Simulation summary

crystal & space group & system & expt. & functional & remark & result \\
\hline
AlH3 & R-3c & - & heat capacity = 9.61 cal/(mol K) (hexagonal, 298.15 K, calorimetry), standard entropy = 30 J/(mol K) (hexagonal, 298.15 K) & PET-OMAD-S (machine-learned potential) & - & mean linear thermal expansion coefficient at 300 K 6.968 10⁻⁶/K; thermal expansion coefficient across the c axis at 300 K -14.36 10⁻⁶/K; thermal expansion coefficient along the c axis at 300 K 49.62 10⁻⁶/K; mean Grüneisen parameter at 300 K 0.316; heat capacity at constant pressure at 300 K 41.16 J/(mol K); entropy at 298.15 K 32.896 J/(mol K) \\
CaCN2 & R-3m & - & heat capacity = 83.24 J/(mol K) (298.15 K), standard entropy = 81.6 J/(mol K) (F5_1, 298 K) & PET-OMAD-S (machine-learned potential) & - & mean linear thermal expansion coefficient at 300 K 8.659 10⁻⁶/K; mean Grüneisen parameter at 300 K 0.859; heat capacity at constant pressure at 300 K 69.32 J/(mol K); entropy at 298.15 K 72.68 J/(mol K) \\
CsCl-type CsI & - & at 1 GPa & CsI (Pm-3m) at ambient pressure: Grüneisen parameter = 2 (expansion), heat capacity = 51.55 J/(mol K) (298 K), standard entropy = 123.05 J/(mol K) (298.15 K); CsI (cubic, Pm-3m) at ambient pressure: linear thermal expansion coefficient = 50 10⁻⁶/K (single crystal) & DFT-LDA & - & mean linear thermal expansion coefficient at 300 K 28.81 10⁻⁶/K; mean Grüneisen parameter at 300 K 1.888; heat capacity at constant pressure at 300 K 51.92 J/(mol K); entropy at 298.15 K 112.42 J/(mol K) \\
rock-salt PY & No. 225 & - & - & PET-OMAD-S (machine-learned potential) & - & mean linear thermal expansion coefficient at 300 K 10.49 10⁻⁶/K; mean Grüneisen parameter at 300 K 1.684; heat capacity at constant pressure at 300 K 46.42 J/(mol K); entropy at 298.15 K 56.40 J/(mol K) \\
ordered Al$_{0.25}$Ga$_{0.75}$N & No. 8 & - & - & GGA-PBEsol & - & mean linear thermal expansion coefficient at 300 K 3.492 10⁻⁶/K; mean Grüneisen parameter at 300 K 0.787; heat capacity at constant pressure at 300 K 34.44 J/(mol K); entropy at 298.15 K 30.00 J/(mol K) \\
zircon-type LuO$_{4}$P & - & - & linear thermal expansion coefficient = 6.44 10⁻⁶/K (zircon, 298 to 1273 K, average over axes, high-temperature XRD), linear thermal expansion coefficient = 6 10⁻⁶/K (in the basal plane, 298 to 1273 K, high-temperature powder XRD), linear thermal expansion coefficient = 7.2 10⁻⁶/K (along c, 298 to 1273 K, high-temperature powder XRD), heat capacity = 99.72 J/(mol K) (298.15 K, fit to adiabatic and drop calorimetry), standard entropy = 99.72 J/(mol K) (298.15 K, adiabatic calorimetry) & GGA-PBEsol & - & mean linear thermal expansion coefficient at 300 K 4.536 10⁻⁶/K; thermal expansion coefficient across the c axis at 300 K 4.167 10⁻⁶/K; thermal expansion coefficient along the c axis at 300 K 5.274 10⁻⁶/K; mean Grüneisen parameter at 300 K 0.860; heat capacity at constant pressure at 300 K 100.98 J/(mol K); entropy at 298.15 K 99.42 J/(mol K) \\
CaPb$_{3}$ & No. 221 & - & - & GGA-PBEsol & - & mean linear thermal expansion coefficient at 300 K 20.45 10⁻⁶/K; mean Grüneisen parameter at 300 K 1.900; heat capacity at constant pressure at 300 K 102.72 J/(mol K); entropy at 298.15 K 208.44 J/(mol K) \\
CaPtO3 & Cmcm & - & Grüneisen parameter = 1.16 (291 K, expansion and compression by neutron powder diffraction) & r2SCAN meta-GGA & - & mean linear thermal expansion coefficient at 300 K 7.043 10⁻⁶/K; mean Grüneisen parameter at 300 K 1.311; heat capacity at constant pressure at 300 K 95.00 J/(mol K); entropy at 298.15 K 89.05 J/(mol K) \\
rock-salt PbSe & Fm-3m & - & linear thermal expansion coefficient = 19 10⁻⁶/K (298 K), Grüneisen parameter = 2 (powder, 298 K, thermodynamic), heat capacity = 50.2 J/(mol K), standard entropy = 24.2 cal/(mol K) (298 K) & GGA-PBEsol & - & mean linear thermal expansion coefficient at 300 K 18.17 10⁻⁶/K; mean Grüneisen parameter at 300 K 2.050; heat capacity at constant pressure at 300 K 50.76 J/(mol K); entropy at 298.15 K 100.40 J/(mol K) \\
Fe$_{3}$Mn & No. 221 & - & - & r2SCAN meta-GGA & doubtful & mean linear thermal expansion coefficient at 300 K 9.407 10⁻⁶/K; mean Grüneisen parameter at 300 K 2.252; heat capacity at constant pressure at 300 K 97.64 J/(mol K); entropy at 298.15 K 109.40 J/(mol K) \\
AlF$_{6}$Ir & No. 148 & - & - & r2SCAN meta-GGA & - & mean linear thermal expansion coefficient at 300 K 12.73 10⁻⁶/K; mean Grüneisen parameter at 300 K 0.713; heat capacity at constant pressure at 300 K 154.40 J/(mol K); entropy at 298.15 K 150.96 J/(mol K) \\
OPd$_{4}$S$_{3}$ & No. 121 & - & - & r2SCAN meta-GGA & - & mean linear thermal expansion coefficient at 300 K 4.782 10⁻⁶/K; mean Grüneisen parameter at 300 K 0.756; heat capacity at constant pressure at 300 K 173.52 J/(mol K); entropy at 298.15 K 212.24 J/(mol K) \\
hcp Ru & - & - & linear thermal expansion coefficient = 6.4 10⁻⁶/K (298 K), heat capacity = 24.1 J/(mol K) (293 K), standard entropy = 28.9 J/(mol K) (hcp, 298 K) & GGA-PBEsol & - & mean linear thermal expansion coefficient at 300 K 5.817 10⁻⁶/K; mean Grüneisen parameter at 300 K 2.085; heat capacity at constant pressure at 300 K 23.77 J/(mol K); entropy at 298.15 K 27.43 J/(mol K) \\
NaCl-type AsY & - & - & - & DFT-LDA & - & mean linear thermal expansion coefficient at 300 K 9.290 10⁻⁶/K; mean Grüneisen parameter at 300 K 1.446; heat capacity at constant pressure at 300 K 47.88 J/(mol K); entropy at 298.15 K 65.80 J/(mol K) \\
Y3ScS4 & Pm-3m & - & - & GGA-PBEsol & - & mean linear thermal expansion coefficient at 300 K 12.01 10⁻⁶/K; mean Grüneisen parameter at 300 K 1.933; heat capacity at constant pressure at 300 K 188.24 J/(mol K); entropy at 298.15 K 236.08 J/(mol K) \\
alpha-Si$_{2}$Sr & - & - & - & GGA-PBEsol & - & mean linear thermal expansion coefficient at 300 K 11.14 10⁻⁶/K; mean Grüneisen parameter at 300 K 1.295; heat capacity at constant pressure at 300 K 68.49 J/(mol K); entropy at 298.15 K 91.86 J/(mol K) \\
2H-YCuO2 & P63/mmc & - & - & r2SCAN meta-GGA & - & mean linear thermal expansion coefficient at 300 K 1.937 10⁻⁶/K; thermal expansion coefficient across the c axis at 300 K 2.914 10⁻⁶/K; thermal expansion coefficient along the c axis at 300 K -0.018 10⁻⁶/K; mean Grüneisen parameter at 300 K 0.328; heat capacity at constant pressure at 300 K 81.08 J/(mol K); entropy at 298.15 K 98.08 J/(mol K) \\
Cu$_{5}$PdSn$_{2}$ & No. 139 & - & - & PET-OMAD-S (machine-learned potential) & - & mean linear thermal expansion coefficient at 300 K 14.53 10⁻⁶/K; mean Grüneisen parameter at 300 K 1.948; heat capacity at constant pressure at 300 K 197.92 J/(mol K); entropy at 298.15 K 321.12 J/(mol K) \\
InN & No. 216 & - & InN (P63mc): heat capacity = 41.7 J/(mol K) (298 K), standard entropy = 10.4 cal/(mol K) (298.15 K); InN (wurtzite, P63mc): linear thermal expansion coefficient = 3.8 10⁻⁶/K (298 K) & r2SCAN meta-GGA & - & mean linear thermal expansion coefficient at 300 K 3.764 10⁻⁶/K; mean Grüneisen parameter at 300 K 0.764; heat capacity at constant pressure at 300 K 39.02 J/(mol K); entropy at 298.15 K 44.96 J/(mol K) \\
B2 LiTl & - & - & - & PET-OMAD-S (machine-learned potential) & - & mean linear thermal expansion coefficient at 300 K 36.84 10⁻⁶/K; mean Grüneisen parameter at 300 K 1.807; heat capacity at constant pressure at 300 K 49.40 J/(mol K); entropy at 298.15 K 82.92 J/(mol K) \\
M'-LuO$_{4}$Ta & No. 13 & - & - & PET-OMAD-S (machine-learned potential) & doubtful: this method may have relaxed the cell to another structure than the given one & mean linear thermal expansion coefficient at 300 K 6.745 10⁻⁶/K; mean Grüneisen parameter at 300 K 0.872; heat capacity at constant pressure at 300 K 119.34 J/(mol K); entropy at 298.15 K 136.44 J/(mol K) \\
fluorite-type Br$_{2}$Sr & - & - & Br2Sr (P4/n): heat capacity = 18.01 cal/(mol K) (298 K), standard entropy = 135.1 J/(mol K) (298 K) & GGA-PBEsol & - & mean linear thermal expansion coefficient at 300 K 24.78 10⁻⁶/K; mean Grüneisen parameter at 300 K 1.890; heat capacity at constant pressure at 300 K 76.56 J/(mol K); entropy at 298.15 K 140.28 J/(mol K) \\
rock-salt AsSn & - & - & - & GGA-PBEsol & - & mean linear thermal expansion coefficient at 300 K 15.94 10⁻⁶/K; mean Grüneisen parameter at 300 K 2.018; heat capacity at constant pressure at 300 K 50.54 J/(mol K); entropy at 298.15 K 85.14 J/(mol K) \\
O$_{3}$Y$_{2}$ & No. 167 & - & O3Y2 (Ia-3): heat capacity = 102 J/(mol K) (298.15 K, evaluated compilation); O3Y2 (bixbyite, Ia-3): linear thermal expansion coefficient = 7 10⁻⁶/K (single crystal); O3Y2 (cubic, Ia-3): Grüneisen parameter = 1.164 (polycrystal, 298 K, resonance), standard entropy = 99 J/(mol K) (298 K) & GGA-PBEsol & - & mean linear thermal expansion coefficient at 300 K 6.206 10⁻⁶/K; mean Grüneisen parameter at 300 K 1.109; heat capacity at constant pressure at 300 K 102.80 J/(mol K); entropy at 298.15 K 103.40 J/(mol K) \\